Calculated properties

tetragonal Al2Pd5U in I4/mmm by DFT (r2SCAN) -> avg. Im ε_inter for λ from 800 to 2500 nm 26
orthorhombic U2KSe6 in Immm by r2SCAN+rVV10 -> spin polarization of the current -23 %
hexagonal InZr4C3 in P63/mmc by DFT (r2SCAN) -> real permittivity ε′ at 633 nm 4.5, imaginary part of the dielectric function at 633 nm 19
tetragonal Cs2MnCl4 (dicesium manganese tetrachloride) in I4/mmm by DFT (PBEsol) (remark: not the ground state; doubtful) -> conduction-band effective mass 1.28 m_0
β-hafnium molybdate by G0W0 with the Bethe-Salpeter equation (from r2SCAN) (remark: estimated for the indirect exciton, with the direct one at 3.99 eV) -> calculated optical bandgap at the G0W0/BSE level 3.89 eV
ScZrGe4 in Amm2 by DFT (r2SCAN) (remark: metallic, and in good metals electrons carry most of the heat) -> Pugh ratio (K/G) 1.37, speed of sound (longitudinal) 5.52 km/s, shear-wave speed c_s 3.36 km/s, v_m 3.71 km/s, Θ_D 419 K, minimum phonon thermal conductivity 0.98 W m⁻¹ K⁻¹
Mg3RhCu2 in P-3m1 by DFT (r2SCAN) -> rhodium electric field gradient (V_zz) -2.07 ×10²¹ V/m², asymmetry parameter of the electric field gradient at Rh 0.00, copper electric field gradient (V_zz) 0.43 ×10²¹ V/m², asymmetry parameter of the electric field gradient at Cu 0.00, Cu quadrupolar coupling constant C_Q (absolute value) 2.30 MHz, frequency of the uppermost Cu NQR line 1.15 MHz
Ag5VS4F2 in Amm2, (010) surface, ending in Ag2F over S, from the bulk band edges by hybrid DFT (HSE06) -> surface electron affinity χ 5.12 eV
tetragonal In3AgAs2S2 in P-4m2 by r2SCAN + spin-orbit coupling (remark: The undoped crystal's own electrons and holes change the coefficient by 10 μV/K or more up to 10¹⁸ per cm³ at 300 K, up to 10¹⁹ at 600 K and up to 10²⁰ at 900 K, and the second set's often at heavier doping and lower temperature too. Those values, of which some even have their sign reversed, hang on the gap, and on giving electrons and holes the same relaxation time. r2SCAN usually makes a gap too narrow) -> intrinsic conductivity normalised by the relaxation time τ at 300 K 0.028 ×10¹⁸ per Ω m s, intrinsic conductivity normalised by the relaxation time τ at 600 K 0.47 ×10¹⁸ per Ω m s, intrinsic conductivity normalised by the relaxation time τ at 900 K 1.4 ×10¹⁸ per Ω m s
monoclinic In3Cu2Y2 in C2/m by DFT (r2SCAN) -> elastic constant C46 -4.8 GPa
Pd6AlSb2 in P-62m by DFT (r2SCAN) -> elastic shear modulus 38.8 GPa, Young modulus 107 GPa, lateral contraction ratio ν 0.38, ρ 10.2 g/cc, bulk modulus under hydrostatic loading 138 GPa, universal anisotropic index 2.3
triclinic Li4P2O7 (tetralithium diphosphate) in P-1 by DFT (r2SCAN) -> first-order pressure coefficient of the electronic gap 79.0 meV/GPa, calculated bandgap volume deformation potential α_V -4.46 eV, calculated dE_g^dir/d ln V -4.39 eV, bulk modulus under hydrostatic loading 56.5 GPa
infinite-layer SrCuO2 in P4/mmm by PET-OMAD-S (machine-learned potential) -> shear modulus (VRH average) 65.63 GPa, polycrystalline Young's modulus (Hill) 166.4 GPa, C11 258.6 GPa, C12 125.8 GPa, C13 47.67 GPa, C33 168.9 GPa
SbB2CO6 in P1 by r2SCAN+rVV10 -> volume 12.6 Å3/atom
rhombohedral Pb3Sb2Te2S4 in R-3m by r2SCAN+rVV10 -> average atomic basin volume of lead from Bader analysis 24.2 Å3, average atomic basin volume of antimony from Bader analysis 23.8 Å3, average atomic basin volume of tellurium from Bader analysis 39.2 Å3, average atomic basin volume of sulfur from Bader analysis 27.1 Å3
monoclinic CaCu(SeO3)2 (calcium copper selenite) in C2/c, calculated at 300 K by DFT (r2SCAN) -> a-axis lattice thermal conductivity of a single 100 nm grain 1.9 W m⁻¹ K⁻¹, κ_L ∥ b (within one 100 nm grain) 3.7 W m⁻¹ K⁻¹, lattice thermal conductivity κ_L of an individual 100 nm crystallite along the c axis 2.5 W m⁻¹ K⁻¹
triclinic CdZnMg2O4 in P1, ordered P1 structure by hybrid DFT (HSE06) -> calculated band gap 3.27 eV
chalcopyrite copper thiogallate, sulfur monovacancy (V_S), optimal growth conditions for forming the defect by r2SCAN with HSE06 band edges -> defect formation energy E^f for a mid-gap Fermi level 1.60 eV
rhombohedral RuRhSr2O6 in R-3 by DFT (r2SCAN) -> root mean square atomic displacement (O, ∥ c, 298 K) 0.103 Å, square root of the mean-square displacement (MSD) of O along an axis normal to c at 298 K 0.086 Å
ZnSiO3 in R3c by DFT (r2SCAN) -> volume 8.4 Å3/atom; vs measured: ZnSiO3 (C2/c): volume 11.05 Å³/atom (diffraction)
tetragonal Al4SnRhSc in P4/mmm by hybrid DFT (HSE06) -> DOS near E_F (about ±0.2 eV) 0.251 states/eV per atom
monoclinic Ti2Sc2O7 in C2/m by DFT (r2SCAN) -> ρ 3.43 g/cc, atomisation energy per atom 6.95 eV per atom
tetragonal ZnAu4Ca2Ge3 in P-4m2 by DFT (r2SCAN) -> free-carrier plasma frequency 5.18 eV, root-mean-square Fermi velocity 7.58 ×10⁵ m/s, ρ_0λ product 14.4 ×10⁻¹⁶ Ω m², ħω_p,min 4.95 eV, largest principal plasma frequency 5.30 eV, resistivity–mean free path product along the best axis 13.1 ×10⁻¹⁶ Ω m²
trigonal K3FeP2O8 in P-3m1 by r2SCAN+U -> electron effective mass in the ab plane 3.3 m_0
rhombohedral MgSiO3 (magnesium metasilicate) in R32 by PET-OMAD-S (machine-learned potential) -> shear modulus (VRH average) 123.6 GPa, polycrystalline Young's modulus (Hill) 309.8 GPa, C11 362.9 GPa, C12 149.4 GPa, C13 104.1 GPa, C33 440.2 GPa; vs measured: MgSiO3 (bridgmanite (perovskite)): shear modulus 175 GPa (polycrystal, 298 K, Brillouin scattering); MgSiO3 (phase not stated): Young's modulus 90 GPa (ceramic)
Hf2Rh2Cu2InAl in P-4m2 by DFT (r2SCAN) -> elastic constant C11 245 GPa, elastic constant C12 105 GPa, elastic constant C13 148 GPa, elastic constant C33 201 GPa, elastic constant C44 70.2 GPa, elastic constant C66 31.8 GPa
MgIrIn4 in I4/mcm by DFT (r2SCAN) -> average atomic basin volume of magnesium from Bader analysis 6.4 Å3, average atomic basin volume of iridium from Bader analysis 26.9 Å3, average atomic basin volume of indium from Bader analysis 24.2 Å3
HfZrB4 in P6/mmm by optB88-vdW -> DOS near E_F (about ±0.2 eV) 0.109 states/eV per atom
tetragonal Pd5Sc4Ca in P4/mmm by DFT (r2SCAN) -> lightness in the CIE L*a*b* color space 73, colour parameter a* 7, b* 16, chroma (C*_ab) 17
rhombohedral In4ZnN4S in R3m, (0001) plane strained biaxially by +2%, remaining dimensions unchanged by PET-OMAD-S (machine-learned potential) -> min. optical phonon freq. at Γ (imag. as negative) 42.51 cm^-1
rhombohedral Sr7ZrB6O18 in R-3, antisite zirconium on the strontium sublattice (Zr_Sr), 3a site at x = 0, y = 0, z = 0, growth conditions giving the lowest defect formation energy by r2SCAN with HSE06 band edges -> defect formation energy E^f for a mid-gap Fermi level -1.02 eV
orthorhombic Al2GaAs3(100) surface in Pmn21, 12.1 Å thick by hybrid DFT (HSE06) -> surface electron affinity χ 4.02 eV